Simulation summary

At the r2SCAN+U level, YTiSi2O7 (C2, No. 5) (600 K) shows a phonon thermal conductivity in the a direction inside one 100 nm grain of 3.7 W/(m K), an intragrain lattice thermal conductivity along b for a grain size of 100 nm of 2.4 W/(m K) and a lattice thermal conductivity along the c axis within a single 100 nm grain of 3.1 W/(m K).
According to DFT-r2SCAN, FeCoNiPt (Pmmm) has a bulk resistivity times mean free path along the axis where the product is largest of 10.9 ×10⁻¹⁶ Ω m² and a spin polarization of the current of 56 %.
At the r2SCAN+rVV10 level, Tl2SnS3 (C2/m, No. 12) shows a volume per atom of 27.1 Å3/atom. As measured, it has a volume of 27.15 Å³/atom (diffraction).
At the DFT-PBEsol level, ordered Y2P0.5As0.5Bi (P2/m, No. 10) shows a frequency of the lowest Γ-point optical mode (negative values denote imaginary frequencies) of 65.02 cm^-1.